DFT results

At the HSE level, LuZnGaO4 (R3m) shows a lattice thermal conductivity in its best direction at 300 K by the Boltzmann equation in HSE06 of 11.68 W/(m K).
According to r2SCAN+rVV10, C8H8HgN4S2 (Fdd2) has a volume of 11.9 Å³ per atom. In experiments on it, the volume is 12.40 Å³/atom (100 K, diffraction).
According to HSE, Ca substituting for Ba in Ba2Au3AgGa4 (C222) (1 in 6) has a substitution energy of 0.16 eV.
At the r²SCAN level, Ba4CeRh3O12 (C2/m) shows a resistivity times mean free path along worst axis of 112 ×10⁻¹⁶ Ω m² and a spin polarisation of current of -90 %.
According to r2SCAN+rVV10, C9H13ClN2O2 (P-1) has a field gradient Vzz (Cl) of -1.74 ×10²¹ V/m², a field gradient's asymmetry (Cl) of 0.69, a quadrupole coupling size (Cl) of 3.43 MHz and a highest NQR line (Cl) of 1.85 MHz.
According to PBEsol+DMFT at 600 K with a fixed double counting, Nb6Mn6BeSi3As2 (P3) (double counting: fixed, bands: pbesol, kelvin: 600) has a magnetic ions' share of the states at the poorer edge of the gap by DMFT, taken as 0 if there is no gap or a wide band sets it of 0.00 %.
According to r2SCAN+rVV10, Ag2MnSe4Si (Pmn2_1) has a largest spin moment within a sphere of 4.26 μB and a best other order less best altermagnet of -4.5 meV per magnetic atom.
According to r²SCAN, AgLa2NRu (P4/mmm) has an absorption of a small sphere in water (400 to 700 nm) of 24 μm²/μm³ and an absorption of a small sphere in water (700 to 1350 nm) of 5.7 μm²/μm³.
At the r2SCAN+U level, Na5MnO4 (Pmn21) shows a mean Bader basin volume (Na) of 8.9 Å³, a mean Bader basin volume (Mn) of 11.3 Å³ and a mean Bader basin volume (O) of 19.4 Å³.
According to r²SCAN, La2Ir4Ge3As (P-4m2) has an absorption of a small sphere in water (400 to 700 nm) of 16 μm²/μm³ and an absorption of a small sphere in water (700 to 1350 nm) of 5.8 μm²/μm³.
At the r2SCAN+rVV10 level, a tetragonal InGaAs2 (100) [zincblende (110)]/cubic Ge (110) stack shows a work of separation of 2.03 J/m², a shortest distance across of 2.44 Å and an interface dipole of -0.07 eV.
According to r²SCAN, Pd2Zn (Pnma) has a rms displacement along one axis at 0 K (Pd) of 0.037 Å and a rms displacement along one axis at 0 K (Zn) of 0.043 Å.
At the r²SCAN level, Ca3Pt4Ga7 (C2/m) shows an electrons per atom (filled shells, Pt 5d) of 9.1, a band centre from the Fermi level (filled shells, Pt 5d) of -3.61 eV, an electrons per atom (filled shells, Ga 4s) of 1.2, a band centre from the Fermi level (filled shells, Ga 4s) of -6.58 eV, an electrons per atom (filled shells, Ga 4p) of 2.3 and a band centre from the Fermi level (filled shells, Ga 4p) of -3.48 eV.
At the r²SCAN level, the (0001) surface plane of CuGeNi (P6_3/mmc) (nonmagnetic calculation) shows a surface energy of 0.86 J/m².
At the r2SCAN+rVV10 level, Cl5Fr4K (Immm) shows an electron mass (along a) of 0.36 m_e, an electron mass (along b) of 0.37 m_e and an electron mass (along c) of 0.39 m_e.
According to r²SCAN, FeNi2 (Cm) has a formation energy of -0.03 eV per atom.
According to r2SCAN+rVV10, P63/mmc Mg(0001) on P63/mcm Sc5Si3(0001) has a work of separation of 1.64 J/m², a shortest distance across of 2.86 Å and a contact potential of 1.39 eV.
At the r²SCAN level, MgPd4Sc2Sn (R-3m) (remark: metallic, and in good metals electrons carry most of the heat) shows a bulk over shear modulus of 2.92, a longitudinal sound speed of 4.77 km/s, a transverse sound speed of 2.31 km/s, a mean sound speed of 2.60 km/s, a Debye temperature of 300 K and a minimum lattice thermal conductivity of 0.79 W/(m K).
According to r²SCAN, Fe11Si5 (Pm-3m) has a density of states within about 0.4 eV of the Fermi level of 0.718 states/eV per atom, a spin polarisation near the Fermi level of -11.29 % and a largest spin moment on one atom of 2.832 μB.
According to r2SCAN with HSE06 band edges, Sc vacancy in Sc2S3 (C2/m) (site 2d at 0 0.5 0.5, in the growth that favours it most) has a formation energy with Fermi level in mid gap of 1.92 eV.
At the r2SCAN+rVV10 level, RbAgScCl5 (C2/c) shows an energy above hull of 44 meV/atom, a cohesive energy of 3.84 eV/atom and a density of 3.14 g/cm³.
At the r2SCAN+rVV10 shifted to the HSE06 gap level, Er2PaRb2S6 (C2/m) (remark: 4f levels left out) shows a calculated onset above band gap of 0.03 eV, an onset of direct absorption at 10 per μm of 4.73 eV, a direct absorption at 589 nm of 3.8 per μm and an efficiency of an ideal solar cell 0.5 μm thick by direct absorption of 17.9 %.
According to r2SCAN+rVV10, AsHgI3Zn2 (Pmm2) has a bulk modulus of 24 GPa.
At the SCAN level, Cl4In2RbTl (P2/m) (remark: doubtful: it includes the strain energy of another functional's geometry) shows a formation energy of -1.28 eV per atom.
According to PET-OMat-S (machine-learned potential), Si2WZr2 (P4/mbm) (remark: without LO-TO splitting) has a highest zone-center phonon frequency of 435 cm⁻¹.
According to r²SCAN, PrNiGe2 (Cmcm) has an elastic constant (C44) of 68.4 GPa, an elastic constant (C55) of 54.6 GPa and an elastic constant (C66) of 65.6 GPa.
At the GGA-PBEsol level, ordered Hf0.5Zr1.5PtN (P3m1) shows a bulk modulus of 199 GPa.
At the G₀W₀@r2SCAN level, Bi4O7 (P-1) shows a calculated band gap by G0W0 of 2.38 eV. Measurements on Bi4O7 (P-1) find a band gap of 1.82 eV (powder, UV-vis diffuse reflectance).
According to HSE, an yttrium dopant on an aluminum site next to a native oxygen interstitial in corundum (Al2O3) (remark: Y_Al–O_i(-2) is lower with its parts further apart) has a binding energy (positive if they attract) (Y_Al(0) + O_i(-2) → Y_Al–O_i(-2)) of 0.87 eV.
At the vdW-DF-cx level, Ti3PtB4 (Pmmm) (remark: doubtful: it includes the strain energy of another functional's geometry) shows a formation energy of -1.04 eV per atom.
At the HSE12s level, Ba3Pd2Ag7 (R-3m) shows a density of states within about 0.4 eV of the Fermi level of 0.398 states/eV per atom.
At the MS-PBEl level, BNb2Sb (P6_3/mmc) (at the lattice parameters of Nb2BAs) shows a density of states within about 0.2 eV of the Fermi level of 0.299 states/eV per atom.